At the r²SCAN+rVV10 level, RuSb₄ (ruthenium antimonide) (space group #14) shows a heat of formation of 0.0 eV/atom. According to HSE06, Mg₆Y₆PdPtAg₂Al₂ (space group #174) (remark: doubtful: it includes the strain energy of another functional's geometry) has a heat of formation of -0.6 eV/atom. At the LDA level, CoPdNiSi₆ (cobalt palladium nickel silicide) (space group #156) (remark: doubtful: it includes the strain energy of another functional's geometry) shows a heat of formation of -0.5 eV/atom. According to r²SCAN+rVV10, Ba₂GeP₂N₆ (space group #20) has a heat of formation of -1.0 eV/atom. According to r2SCAN, a random alloy of Sr0.476Ba0.524TiO3 (space group Pm-3m) (remark: The cell didn't keep the structure that is given, since the atoms of one kind of site moved 0.11 Å together, so its values are those of a distorted form) has a heat of formation of -3.4 eV/atom. At the PET-OMAD-S (machine-learned potential) level, Mg2PbS3 (space group P-3m1) shows a heat of formation of -1.1 eV/atom. According to r2SCAN, intermetallic Zr₂Rh₃Au (space group #164) has a heat of formation of -0.8 eV/atom. Experiment gives TiAg (P4/nmm) a formation enthalpy of -3.199 kJ/mol (powder, direct synthesis calorimetry). At the PET-OMat-S (machine-learned potential) level, TiAg (space group I41/amd) shows a heat of formation of 0.1 eV/atom. Measurements on LaAlO3 (perovskite, R-3c) find a formation enthalpy of -1801.6 kJ/mol (298 K). At the r2SCAN level, lanthanum aluminate (space group #15) shows a heat of formation of -3.5 eV/atom. According to r²SCAN+rVV10, Ba₁₂Mg₂ZrAs₈Se₄ (space group #3) has a heat of formation of -1.6 eV/atom. At the r2SCAN level, Ca₂ScNbO₆ (calcium scandium niobium oxide) (space group #14) shows a heat of formation of -3.4 eV/atom. In experiments on AgBr (Fm-3m), the formation enthalpy is -100 kJ/mol (298 K). At the PBEsol level, rock-salt AgBr (space group Fm-3m) shows a heat of formation of -0.3 eV/atom. At the r2SCAN level, AmBrF (space group P4/nmm) shows a heat of formation of -3.0 eV/atom. At the r2SCAN level, Sr3Zn2Sn4 (space group C2/m) shows a heat of formation of -0.6 eV/atom. At the r2SCAN level, a random alloy of MnₓSc₁₋ₓPd (x = 0.5) (space group #123) shows a heat of formation of -0.7 eV/atom. At the r2SCAN level, intermetallic Pd₃Cu₂Ag (space group #123) shows a heat of formation of -0.1 eV/atom.